Computed values

Os1 Ti1 [#221], keeping the HfOs lattice / AM05 / Drude plasma energy (mean over directions): 3.657 eV / resistivity times mean free path, ρλ (mean over directions): 25.06 10⁻¹⁶ Ω m² / Poisson's ratio (Hill average): 0.218 / longitudinal speed of sound in a polycrystal: 4.569 km/s / transverse speed of sound in a polycrystal: 2.745 km/s / elastic Debye temperature: 354.3 K
ordered AgIn0.5Ga0.5 [#123] / PBEsol / Drude plasma energy (mean over directions): 9.001 eV / Drude plasma energy (in the basal plane): 9.158 eV / Drude plasma energy (along c): 8.680 eV / resistivity times mean free path, ρλ (mean over directions): 8.092 10⁻¹⁶ Ω m² / resistivity times mean free path, ρλ (in the basal plane): 7.732 10⁻¹⁶ Ω m² / resistivity times mean free path, ρλ (along c): 8.924 10⁻¹⁶ Ω m²
rhombohedral Sb [R-3m], -2% biaxial strain in the (0001) plane / PBEsol (remark: doubtful) / Drude plasma energy (mean over directions): 2.893 eV / Drude plasma energy (in the basal plane): 2.896 eV / resistivity times mean free path, ρλ (mean over directions): 46.02 10⁻¹⁶ Ω m² / resistivity times mean free path, ρλ (in the basal plane): 49.38 10⁻¹⁶ Ω m²
D022 tantalum trialuminide [#139], biaxially strained by -1.2% in the (110) plane / PBEsol (remark: doubtful) / Drude plasma energy (mean over directions): 1.910 eV
rock-salt scandium monoarsenide / PBEsol / Drude plasma energy (mean over directions): 3.124 eV / resistivity times mean free path, ρλ (mean over directions): 37.56 10⁻¹⁶ Ω m² / Poisson's ratio (Hill average): 0.245 / longitudinal speed of sound in a polycrystal: 5.800 km/s / transverse speed of sound in a polycrystal: 3.369 km/s / elastic Debye temperature: 411.3 K
In2 Zn1 [#225] / PBEsol / Drude plasma energy (mean over directions): 8.600 eV / resistivity times mean free path, ρλ (mean over directions): 8.997 10⁻¹⁶ Ω m² / Poisson's ratio (Hill average): 0.379 / longitudinal speed of sound in a polycrystal: 3.075 km/s / transverse speed of sound in a polycrystal: 1.358 km/s / elastic Debye temperature: 160.7 K
L12 scandium trialuminide [#221] / r2SCAN / Drude plasma energy (mean over directions): 5.930 eV / resistivity times mean free path, ρλ (mean over directions): 13.16 10⁻¹⁶ Ω m² / Poisson's ratio (Hill average): 0.175 / longitudinal speed of sound in a polycrystal: 8.039 km/s / transverse speed of sound in a polycrystal: 5.046 km/s / elastic Debye temperature: 642.8 K; vs observed: Poisson's ratio = 0.22 (L1_2, 298 K)
face-centered cubic platinum / PBE / Drude plasma energy (mean over directions): 8.482 eV / resistivity times mean free path, ρλ (mean over directions): 3.591 10⁻¹⁶ Ω m²; vs observed: plasma energy = 5.1 eV
L12 zirconium trialuminide / r2SCAN / Drude plasma energy (mean over directions): 6.803 eV / resistivity times mean free path, ρλ (mean over directions): 9.737 10⁻¹⁶ Ω m² / Poisson's ratio (Hill average): 0.227 / longitudinal speed of sound in a polycrystal: 7.082 km/s / transverse speed of sound in a polycrystal: 4.209 km/s / elastic Debye temperature: 539.1 K; vs observed: ZrAl3 (I4/mmm): Poisson's ratio = 0.19 (single crystal), Debye temperature = 575 K (from elastic constants, from measured room-temperature elastic constants)
VB2 [R-3m] / PBEsol (remark: doubtful) / Drude plasma energy (mean over directions): 1.776 eV / Drude plasma energy (along c): 1.876 eV / resistivity times mean free path, ρλ (along c): 49.74 10⁻¹⁶ Ω m²
Cu3 Pt1 [#221], P = 6 GPa / PBEsol / Drude plasma energy (mean over directions): 6.729 eV / resistivity times mean free path, ρλ (mean over directions): 8.391 10⁻¹⁶ Ω m²
D022 niobium trialuminide / PBEsol (remark: doubtful) / Drude plasma energy (mean over directions): 1.640 eV / Drude plasma energy (in the basal plane): 1.588 eV / Drude plasma energy (along c): 1.740 eV / resistivity times mean free path, ρλ (along c): 65.89 10⁻¹⁶ Ω m²